* V2InO6 in C2/m, +1.5% biaxial strain in the (001) plane: PBEsol+DMFT Sommerfeld coefficient 20.322 mJ/(mol K²)
* Ba2CoAgN in P4/mmm, tetragonal: PBEsol+DMFT Sommerfeld coefficient 25.105 mJ/(mol K²)
* Sr2RhAgN in P4/mmm, tetragonal: PBEsol+DMFT Sommerfeld coefficient 4.505 mJ/(mol K²)
* WTi2O6 in P-31m, (10-10) surface, 4.3 Å film: PBEsol+DMFT Sommerfeld coefficient 39.906 mJ/(mol K²)
* hexagonal molybdenum phosphide (MoP): PBEsol+DMFT Sommerfeld coefficient 2.008 mJ/(mol K²); vs lab value: Sommerfeld coefficient = 2.38 mJ/(mol K²) (from the heat capacity, on a single crystal)
* (11-20)-oriented NiCu3 surface in P-6m2, hexagonal, film 3.7 angstroms in thickness: PBEsol+DMFT Sommerfeld coefficient 35.784 mJ/(mol K²)
* Ti2V6C4AsP3 in Cm: PBEsol+DMFT Sommerfeld coefficient 16.50 mJ/(mol K²)
* VZnHgGa in Pmmm: PBEsol+DMFT Sommerfeld coefficient 14.040 mJ/(mol K²)